First-principles data

YScGaN3 (space group P3m1)
functional: PBE+SOC
calculated band gap: 0.8 eV

SrCuSF (space group P4/nmm, no. 129)
functional: DD-r2SCANH with spin-orbit coupling
calculated band gap: 3.6 eV
lab value: band gap = 3.1 eV

potassium hafnium oxide K4Hf5O12 (space group P-3m1, no. 164)
functional: an optimally tuned hybrid with spin-orbit coupling
calculated band gap: 5.8 eV

tetragonal PtS
functional: HSEsol
calculated band gap: 1.6 eV
lab value: band gap = 1.4 eV (powder, diffuse reflectance)